Within r2SCAN, orthorhombic In$_2$Ni$_3$Mg in Cmmm, orthorhombic is found to have an absorptive part of the interband relative permittivity at 0.5 eV of 43, an absorptive part of the interband relative permittivity at 0.75 eV of 21, an absorptive part of the interband relative permittivity at 1 eV of 11, an absorptive part of the interband relative permittivity at 1.25 eV of 10, an absorptive part of the interband relative permittivity at 1.5 eV of 10 and an absorptive part of the interband relative permittivity at 2 eV of 8.8.

Within r2SCAN, CsNaNbF6 in P-31c is found to have a site-resolved magnetic moment (Nb) of 0.49 Bohr magnetons.

wolframite-type NiMoO4 in P2/c was studied in PBEsol+U, where its largest local magnetic moment (spin contribution) equals 1.695 Bohr magnetons. As measured, NiMoO4 (C2/m) has an ordered moment of 1.62 μB (for Ni, 1.5 K, neutron powder diffraction).

Within r2SCAN, orthorhombic WO$_3$ in Cmcm, orthorhombic is found to have an electric field gradient V$_{zz}$ at W of -15.0 ×10²¹ V/m² and an electric field gradient asymmetry η at the tungsten nucleus of 0.90.